When pyrite-type magnesium peroxide (start: r²SCAN) is calculated with G0W0@r2SCAN, the least direct gap by G0W0 from r2SCAN is 8.29 eV and the excess of the least direct gap over the band gap by G0W0 from r2SCAN is 0.13 eV. Measurements on MgO2 (Pa-3) find an optical gap of 4.41 eV (nanostructure, UV-Vis absorption).
We ran r²SCAN on ordered La2AsSe0.75S0.25 (R-3m) and found that its resistivity at 300 K is 21.0 μΩ cm.